Simulation summary

formula  symmetry  case  theory  remark  calculated band gap [eV]  lab value
ordered Sc2Se2.5S0.5  C2/m  -  HSE06  -  0.41  -
ZrTi5C6  C2/m  -  HSE06  -  0.00  -
W9TeO30  Pmma  start: r²SCAN  GW (G0W0 from r²SCAN)  -  1.25  -
Pb2MgSe3  Immm  +3% equibiaxial strain in (001), other strain components zero  DD-r²SCANH  -  1.39  -
thortveitite (Sc2Si2O7)  C2/m  at 3 GPa  MGGAC  -  5.42  -
Y3Pt5  Cmmm  -  r2SCAN  -  0.00  -
Ba2Cu4SnGe3  P-4m2  -  r2SCAN  -  0.00  -
La2PdCuGe4  Amm2  -  r2SCAN  -  0.00  -
Gd2ReC2  Pnma  -  r2SCAN  -  0.00  -
ZrTe5  Cm  -  r²SCAN+rVV10  -  0.40  ZrTe5 (Cmcm): band gap = 0.04 eV (255 K, ARPES)
PbV(OH)2F3  P-1  -  HSE06  -  3.43  -
NdIn3(BO3)4  R32  -  HSE06  4f levels left out  5.24  -
KHgCrCl6  P-31c  -  r²SCAN+U+rVV10  -  2.84  -
CeGa  Cmcm  (001) biaxial strain, ε = -1%  PBEsol  -  0.00  -
Ba3Tb2O5Cl2  I4/mmm  (110) biaxial strain, ε = +2.4%  HSEsol  doubtful: the k-points may have missed a band edge, or a crossing of bands  3.45  -
Cu5WSi4  P4/mmm  -  BLYP  -  0.00  -
Hf4CN3  Cmmm  -  AM05  -  0.00  -
Ca2Au3InAl4  P-4m2  -  r2SCAN  -  0.00  -
Ca2Fe4Si3As  Amm2  -  r2SCAN  -  0.00  -
Al4BSb5  R3m  -  WC  -  0.00  -
Cs3Pm3PaS8  R-3m  -  HSE06  4f levels left out  1.64  -
ZrAl2  P6/mmm  -  PBEsol  -  0.00  ZrAl2 (P63/mmc): band gap = 0 eV (a metal, no gap)
V4CdO10  Amm2  -  AM05  -  0.00  -
Li2Mg2MnFe(PO4)4  P1  -  HSE06  -  3.36  -
ordered GaTe0.5S2.5  P1  -  HSE06  -  2.56  -
KCrVOS2  Imma  -  HSE06  -  1.19  -
ordered Sn0.125Si0.875  R-3m  -  WC  -  0.00  -
C2H6Se6  P21/c  uniaxial strain ∥ [010]: -1.5%, transverse dimensions constant  HSE06+D3  -  1.33  -
In0.631Al0.369P  F-43m  random-alloy phase  HSE06  -  2.29  -
RuIn3  P42/mnm  +3% equibiaxial strain in (110), other strain components zero  HSE06  -  0.57  -
Bi2AmO4Br  P4/mmm  -  r2SCAN  -  0.00  -
CaCuGa3  F222  -  HSE06  -  0.00  -